DFT results

[r2SCAN meta-GGA] tetragonal MgPd₂Al₂ (P4/mbm, #127) (remark: metallic, and in good metals electrons carry most of the heat): bulk over shear modulus = 2.34, longitudinal sound speed = 5.72 km/s, transverse sound speed = 2.99 km/s, mean sound speed = 3.34 km/s, Debye temperature = 397 K, minimum lattice thermal conductivity = 1.0 W/(m K)
[r2SCAN meta-GGA] monoclinic YP₅ (P2₁/m, #11): bulk over shear modulus = 1.52, longitudinal sound speed = 6.32 km/s, transverse sound speed = 3.74 km/s, mean sound speed = 4.15 km/s, Debye temperature = 451 K, minimum lattice thermal conductivity = 1.0 W/(m K)
[r2SCAN meta-GGA] cubic Y₂Rh₂O₇ (Fd-3m, #227) (remark: metallic, and in good metals electrons carry most of the heat): bulk over shear modulus = 2.23, longitudinal sound speed = 7.25 km/s, transverse sound speed = 3.84 km/s, mean sound speed = 4.29 km/s, Debye temperature = 561 K, minimum lattice thermal conductivity = 1.6 W/(m K)
[r2SCAN meta-GGA] CaY2Cu2Al7 (R-3m) (remark: metallic, and in good metals electrons carry most of the heat): bulk over shear modulus = 1.31, longitudinal sound speed = 6.64 km/s, transverse sound speed = 4.08 km/s, mean sound speed = 4.51 km/s, Debye temperature = 507 K, minimum lattice thermal conductivity = 1.2 W/(m K)
[r2SCAN meta-GGA] dhcp Pr (remark: metallic, and in good metals electrons carry most of the heat): bulk over shear modulus = 1.97, longitudinal sound speed = 2.88 km/s, transverse sound speed = 1.58 km/s, mean sound speed = 1.76 km/s, Debye temperature = 158 K, minimum lattice thermal conductivity = 0.30 W/(m K) [measured: longitudinal speed of sound = 2660 m/s (hexagonal, 293 K), transverse speed of sound = 1.51 km/s, Debye temperature = 152 K (compiled low-temperature limit)]
[r2SCAN meta-GGA] tetragonal Ti₄NbBi₄ (I4/m, #87) (remark: metallic, and in good metals electrons carry most of the heat): bulk over shear modulus = 2.96, longitudinal sound speed = 3.16 km/s, transverse sound speed = 1.52 km/s, mean sound speed = 1.71 km/s, Debye temperature = 178 K, minimum lattice thermal conductivity = 0.42 W/(m K)
[r2SCAN meta-GGA] Nd2O2S (P-3m1): bulk over shear modulus = 1.92, longitudinal sound speed = 5.58 km/s, transverse sound speed = 3.10 km/s, mean sound speed = 3.45 km/s, Debye temperature = 387 K, minimum lattice thermal conductivity = 0.93 W/(m K)
[r2SCAN meta-GGA] ScZnAlGe2 (P3m1) (remark: metallic, and in good metals electrons carry most of the heat): bulk over shear modulus = 1.67, longitudinal sound speed = 5.47 km/s, transverse sound speed = 3.16 km/s, mean sound speed = 3.50 km/s, Debye temperature = 392 K, minimum lattice thermal conductivity = 0.92 W/(m K)
[r2SCAN meta-GGA] tetragonal HfPdAu (I4mm, #107) (remark: metallic, and in good metals electrons carry most of the heat): bulk over shear modulus = 2.66, longitudinal sound speed = 4.18 km/s, transverse sound speed = 2.09 km/s, mean sound speed = 2.35 km/s, Debye temperature = 269 K, minimum lattice thermal conductivity = 0.69 W/(m K)
[r²SCAN+rVV10] monoclinic NH₄H₂PO₃ (P2₁/c, #14): bulk over shear modulus = 1.82, longitudinal sound speed = 4.41 km/s, transverse sound speed = 2.48 km/s, mean sound speed = 2.76 km/s, Debye temperature = 404 K, minimum lattice thermal conductivity = 1.3 W/(m K)
[r2SCAN meta-GGA] rhombohedral Hf₂Al₄C₅ (R-3m, #166) (remark: metallic, and in good metals electrons carry most of the heat): bulk over shear modulus = 1.38, longitudinal sound speed = 7.62 km/s, transverse sound speed = 4.63 km/s, mean sound speed = 5.12 km/s, Debye temperature = 669 K, minimum lattice thermal conductivity = 1.8 W/(m K)
[r²SCAN+rVV10] orthorhombic Ba₂Sn₂Bi (Cmmm, #65) (remark: metallic, and in good metals electrons carry most of the heat): bulk over shear modulus = 2.02, longitudinal sound speed = 2.98 km/s, transverse sound speed = 1.63 km/s, mean sound speed = 1.81 km/s, Debye temperature = 163 K, minimum lattice thermal conductivity = 0.32 W/(m K)
[r2SCAN meta-GGA] trigonal PtRhSbO₆ (P-31c, #163): bulk over shear modulus = 2.02, longitudinal sound speed = 6.33 km/s, transverse sound speed = 3.46 km/s, mean sound speed = 3.86 km/s, Debye temperature = 517 K, minimum lattice thermal conductivity = 1.5 W/(m K)
[r2SCAN meta-GGA] Sr₂InIrO₆ double perovskite: bulk over shear modulus = 2.53, longitudinal sound speed = 5.75 km/s, transverse sound speed = 2.92 km/s, mean sound speed = 3.28 km/s, Debye temperature = 413 K, minimum lattice thermal conductivity = 1.2 W/(m K)
[r2SCAN meta-GGA] monoclinic GaTaO₄ (C2/m, #12): bulk over shear modulus = 2.78, longitudinal sound speed = 6.46 km/s, transverse sound speed = 3.19 km/s, mean sound speed = 3.58 km/s, Debye temperature = 460 K, minimum lattice thermal conductivity = 1.3 W/(m K)
[r²SCAN+rVV10] rhombohedral SrCa₂Zn₂Si₂ (R-3m, #166) (remark: metallic, and in good metals electrons carry most of the heat): bulk over shear modulus = 1.46, longitudinal sound speed = 4.95 km/s, transverse sound speed = 2.97 km/s, mean sound speed = 3.28 km/s, Debye temperature = 330 K, minimum lattice thermal conductivity = 0.69 W/(m K)
[r2SCAN meta-GGA] orthorhombic Sm₃Co₆Sn₅ (Immm, #71) (remark: metallic, and in good metals electrons carry most of the heat): bulk over shear modulus = 1.72, longitudinal sound speed = 4.33 km/s, transverse sound speed = 2.48 km/s, mean sound speed = 2.76 km/s, Debye temperature = 307 K, minimum lattice thermal conductivity = 0.72 W/(m K)
[r²SCAN+U] RbCoF3 (Cmcm): bulk over shear modulus = 2.12, longitudinal sound speed = 4.79 km/s, transverse sound speed = 2.58 km/s, mean sound speed = 2.88 km/s, Debye temperature = 351 K, minimum lattice thermal conductivity = 0.93 W/(m K) [measured: RbCoF3 (perovskite (cubic), Pm-3m): longitudinal speed of sound = 5.286 km/s (295 K, Hill average from single-crystal constants, ultrasonic pulse), transverse speed of sound = 2.888 km/s (295 K, Hill average from single-crystal constants, ultrasonic pulse), Debye temperature = 397.3 K (295 K, from elastic constants, from room-temperature elastic constants, Hill average)]
[r2SCAN meta-GGA] La2O2Se (I4/mmm): bulk over shear modulus = 2.68, longitudinal sound speed = 4.24 km/s, transverse sound speed = 2.12 km/s, mean sound speed = 2.37 km/s, Debye temperature = 257 K, minimum lattice thermal conductivity = 0.63 W/(m K)
[r2SCAN meta-GGA] orthorhombic Gd₃In₅ (Cmcm, #63) (remark: metallic, and in good metals electrons carry most of the heat): bulk over shear modulus = 2.43, longitudinal sound speed = 3.38 km/s, transverse sound speed = 1.74 km/s, mean sound speed = 1.95 km/s, Debye temperature = 195 K, minimum lattice thermal conductivity = 0.43 W/(m K)
[r2SCAN meta-GGA] cubic W₃Ni₂N (P4₁32, #213) (remark: metallic, and in good metals electrons carry most of the heat): bulk over shear modulus = 1.93, longitudinal sound speed = 5.96 km/s, transverse sound speed = 3.30 km/s, mean sound speed = 3.68 km/s, Debye temperature = 477 K, minimum lattice thermal conductivity = 1.3 W/(m K)
[r²SCAN+U] triclinic Mn₃Nb(PO₄)₄ (P1, #1): bulk over shear modulus = 1.25, longitudinal sound speed = 5.05 km/s, transverse sound speed = 3.14 km/s, mean sound speed = 3.46 km/s, Debye temperature = 446 K, minimum lattice thermal conductivity = 1.2 W/(m K)
[r2SCAN meta-GGA] monoclinic Sr₄Ca₈Mg (C2/m, #12) (remark: metallic, and in good metals electrons carry most of the heat): bulk over shear modulus = 2.12, longitudinal sound speed = 3.65 km/s, transverse sound speed = 1.97 km/s, mean sound speed = 2.20 km/s, Debye temperature = 183 K, minimum lattice thermal conductivity = 0.33 W/(m K)
[r2SCAN meta-GGA] Sc3PtAl3Si2 (P-62m) (remark: metallic, and in good metals electrons carry most of the heat): bulk over shear modulus = 1.49, longitudinal sound speed = 6.70 km/s, transverse sound speed = 3.99 km/s, mean sound speed = 4.42 km/s, Debye temperature = 510 K, minimum lattice thermal conductivity = 1.2 W/(m K)
[r2SCAN meta-GGA] tetragonal V₂Pd₉Al (P4/mmm, #123) (remark: metallic, and in good metals electrons carry most of the heat): bulk over shear modulus = 2.49, longitudinal sound speed = 5.22 km/s, transverse sound speed = 2.67 km/s, mean sound speed = 2.99 km/s, Debye temperature = 365 K, minimum lattice thermal conductivity = 0.99 W/(m K)
[r²SCAN+rVV10] monoclinic Sr₄Te₃Se (P2/c, #13): bulk over shear modulus = 1.56, longitudinal sound speed = 3.88 km/s, transverse sound speed = 2.28 km/s, mean sound speed = 2.53 km/s, Debye temperature = 229 K, minimum lattice thermal conductivity = 0.44 W/(m K)
[r2SCAN meta-GGA] trigonal EuMn₂P₂ (P-3m1, #164): bulk over shear modulus = 1.22, longitudinal sound speed = 4.85 km/s, transverse sound speed = 3.03 km/s, mean sound speed = 3.34 km/s, Debye temperature = 367 K, minimum lattice thermal conductivity = 0.83 W/(m K)
[r2SCAN meta-GGA] hexagonal BaAlSn (P-6m2, #187) (remark: metallic, and in good metals electrons carry most of the heat): bulk over shear modulus = 1.44, longitudinal sound speed = 4.07 km/s, transverse sound speed = 2.45 km/s, mean sound speed = 2.71 km/s, Debye temperature = 252 K, minimum lattice thermal conductivity = 0.49 W/(m K)
[r2SCAN meta-GGA] cubic HfNi₄Rh (F-43m, #216) (remark: metallic, and in good metals electrons carry most of the heat): bulk over shear modulus = 2.01, longitudinal sound speed = 5.63 km/s, transverse sound speed = 3.08 km/s, mean sound speed = 3.43 km/s, Debye temperature = 441 K, minimum lattice thermal conductivity = 1.2 W/(m K)
[r2SCAN meta-GGA] orthorhombic Sr₂PtCuIn₄ (Amm2, #38) (remark: metallic, and in good metals electrons carry most of the heat): bulk over shear modulus = 1.83, longitudinal sound speed = 3.44 km/s, transverse sound speed = 1.93 km/s, mean sound speed = 2.15 km/s, Debye temperature = 220 K, minimum lattice thermal conductivity = 0.48 W/(m K)
[r2SCAN meta-GGA] trigonal HfZr₃In₂C₂ (P3m1, #156) (remark: metallic, and in good metals electrons carry most of the heat): bulk over shear modulus = 1.40, longitudinal sound speed = 5.60 km/s, transverse sound speed = 3.38 km/s, mean sound speed = 3.74 km/s, Debye temperature = 423 K, minimum lattice thermal conductivity = 0.99 W/(m K)
[r2SCAN meta-GGA] orthorhombic Al₂CrS₄ (Imma, #74): bulk over shear modulus = 2.12, longitudinal sound speed = 6.95 km/s, transverse sound speed = 3.74 km/s, mean sound speed = 4.18 km/s, Debye temperature = 473 K, minimum lattice thermal conductivity = 1.2 W/(m K)